C2H7N in P21/c by HSE06 hybrid DFT → calculated band gap Eg 6.75 eV
SnIn2Ir2RhY3 in Amm2, #38 by r2SCAN meta-GGA → K0 118 GPa
Ag2CuAl in Imm2, on the lattice of Ag2CuIn by r2SCAN meta-GGA → mean nearest-neighbour distance 2.818 Å, avg. NN distance at the Al site (12 neighbors) 2.881 Å
P4/mcc NbTe4(100) on P6222 NbSi2(10-10) by r2SCAN+rVV10 → work of separation 1.42 J m-2, shortest nearest-neighbour distance across the interface 2.55 Å, contact potential difference 1.18 eV
ordered Mg0.5Hg0.5O in C2/c, #15 by r2SCAN meta-GGA → F_vib(50 K) 57 meV per atom, F_vib(100 K) 54 meV per atom, F_vib(200 K) 42 meV per atom, F_vib(298 K) 22 meV per atom, F_vib(600 K) -77 meV per atom, F_vib(1000 K) -266 meV per atom
AlMn22C6 in Fm-3m, #225 by r2SCAN meta-GGA → average Mn Bader charge 0.35 e, average Al Bader charge 1.30 e, average C Bader charge -1.50 e
titanium aluminum carbide 312 MAX phase, 300 K by r2SCAN meta-GGA → 50% thermal conductivity accumulation frequency 188 cm-1, 90% thermal conductivity accumulation frequency 270 cm-1
RuPbTeO6 in P312, #149, +2% biaxial (0001) strain at constant perpendicular cell length by DFT (PBEsol) (remark: without LO-TO splitting) → maximum zone-center phonon frequency (no LO-TO splitting) 622 cm-1
CV2 in P-3m1, #164 by DFT-LDA → average volume per atom 10.3 Å³ per atom [measured: CV2 (Pbcn): volume 10.99 Å³/atom (diffraction)]
CaMgCo3O8 in Cm by SevenNet-0 (machine-learned potential) → polycrystalline transverse sound velocity 2.730 km/s, Debye characteristic temperature from elastic data 413.8 K
Fe2As3Te in Pm by r2SCAN meta-GGA → iron 3d density of states at the Fermi energy per eV per iron atom 0.47, arsenic 4s density of states at the Fermi energy per eV per arsenic atom 0.006, arsenic 4p density of states at the Fermi energy per eV per arsenic atom 0.087, tellurium 5s density of states at the Fermi energy per eV per tellurium atom 0.008, tellurium 5p density of states at the Fermi energy per eV per tellurium atom 0.093
Re(0001) on ZrO2(101) (tetragonal zirconia structure) by r2SCAN+rVV10 with HSE06 band edges → n-type Schottky barrier 1.71 eV
WNbBa2N5 in Cmc2_1, #36, 600 K by r2SCAN meta-GGA → 3rd-order/2nd-order force ratio in percent for thermal displacements with classical statistics 21, four-phonon scattering as a percentage of all scattering of heat-carrying phonons 12, percentage of lattice thermal conductivity from wave-like tunnelling 17
PtRh4Sr2B4 in Fmmm, #69, (111)-oriented surface, terminated by a half layer of Rh, with Sr beneath by r2SCAN meta-GGA → direction-averaged surface stress (tensile positive) 1.6 N/m
beryllium hydroxide in P2_12_12_1, #19, 300 K by r2SCAN meta-GGA → 3rd-order/2nd-order force ratio in percent for thermal displacements with classical statistics 17
Heusler InCu2Tb, face: (1 0 0) by a learned potential, on slabs that it relaxed and DFT didn't → weighted surface energy ⟨γ⟩ from the Wulff construction (slabs optimised with an ML potential, not with DFT) 1.56 J m-2, fractional contribution of the dominant facet family to the Wulff surface area, using MLFF-relaxed rather than DFT-relaxed slabs 31 %, flatness of the Wulff polyhedron based on surface slabs relaxed only with a machine-learned force field 1, elongation of the equilibrium crystal shape from slabs relaxed with a machine-learned potential rather than DFT 1, equilibrium morphology sphericity (slabs optimised by ML potential, not by DFT) 0.98, proportion of the equilibrium habit covered by {100} faces, based on MLP-relaxed slabs without DFT re-relaxation 15 %
Fe3Mg4Eu4H22 in P-43m, #215 by r2SCAN meta-GGA → saturation magnetisation μ_0M_s 1.05 T, spin polarization at the Fermi level 94 %
In3SrBa2 in Cmmm, #65 by r2SCAN meta-GGA → Ba 5p orbital occupancy per atom 6.0, occupied Ba 5p band center relative to the Fermi level -14.07 eV, In 5s orbital occupancy per atom 1.7, occupied In 5s band center relative to the Fermi level -5.03 eV, In 5p orbital occupancy per atom 2.6, occupied In 5p band center relative to the Fermi level -1.06 eV
Ca3Pd2Pt in Cmmm by r2SCAN meta-GGA → G-modulus 24.2 GPa, Young's modulus E 64.8 GPa, Poisson's ratio 0.34, mass per unit volume 6.88 g/cm^3, bulk modulus under hydrostatic loading 66.8 GPa, universal anisotropy index A^U 0.44
Zn2CuCa2P3 in P6_3/mmc, #194, point defect V_{Cu}, under the most favorable growth conditions for the defect by r2SCAN with HSE06 band edges → midgap formation energy -0.18 eV
AlCsAs2O7 in P-1, #2 by r2SCAN meta-GGA → distance to the convex hull 0.0 meV per atom, E_coh per atom 4.68 eV/atom, mass per unit volume 4.34 g/cm^3
Ga2RhNiSr in I-4m2, #119 by r2SCAN meta-GGA → Ni 3d orbital occupancy per atom 8.9, occupied Ni 3d band center relative to the Fermi level -1.77 eV, Rh 4d orbital occupancy per atom 8.5, occupied Rh 4d band center relative to the Fermi level -2.58 eV, Ga 4s orbital occupancy per atom 1.4, occupied Ga 4s band center relative to the Fermi level -6.58 eV
PbInFr in P4/nmm, #129 by r2SCAN meta-GGA → unscreened Drude ħω_p 3.18 eV, lowest principal unscreened plasma frequency 0.83 eV, lowest-energy plasmon 7.62 eV, solar-weighted absorptance of an optically thick sample 52 %, T_vis of a 10 nm film 32 %, bandwidth of hyperbolic dispersion 0.57 eV
tetragonal pentatantalum trisilicide, (101)-oriented surface, Si-terminated, with Ta beneath and, on the other side, Ta-terminated, with Si beneath by r2SCAN meta-GGA → average surface energy 2.78 J m-2, average of the principal surface stresses (mean of both faces, tension positive) 2.7 N/m
CuLi4NBrCl in Imm2, #44, biaxial ε∥ = -1%, (010) plane by r2SCAN meta-GGA → total (electronic + ionic) dielectric constant 9.0
Cu3HoPb2Sr2O8 in P4/mmm, #123 by r2SCAN meta-GGA → energy separation to the next valence band of the same spin 0.00 eV
Y2MoO5 in Pnma, at 600 K by r2SCAN+U → a-axis phonon thermal conductivity κph 3.7 W/m·K, κL,b 5.2 W/m·K, κ_lat (c axis) 3.8 W/m·K
Au2GeBi in Pmmn, #59 by r2SCAN meta-GGA → electronic DOS at the Fermi energy 0.36 per eV per atom
AuRbI3 in C2/m, #12 by HSE06+D3 → ΔEf -0.71 eV/atom
CuCa2LiH6 in Fm-3m, #225 by r2SCAN meta-GGA → distance to the convex hull 48 meV per atom, E_coh per atom 2.81 eV/atom, mass per unit volume 2.77 g/cm^3
Cu2ZnSiSe3S in Cm, (110) surface, ending in half a plane of Se over Cu, from the bulk band edges by r2SCAN meta-GGA → surface electron affinity χ 4.52 eV
GaTi8Ge2 in C2/m, #12 by r2SCAN meta-GGA → titanium 3d density of states at the Fermi energy per eV per titanium atom 0.65, gallium 4s density of states at the Fermi energy per eV per gallium atom 0.005, gallium 4p density of states at the Fermi energy per eV per gallium atom 0.089, germanium 4s density of states at the Fermi energy per eV per germanium atom 0.009, germanium 4p density of states at the Fermi energy per eV per germanium atom 0.10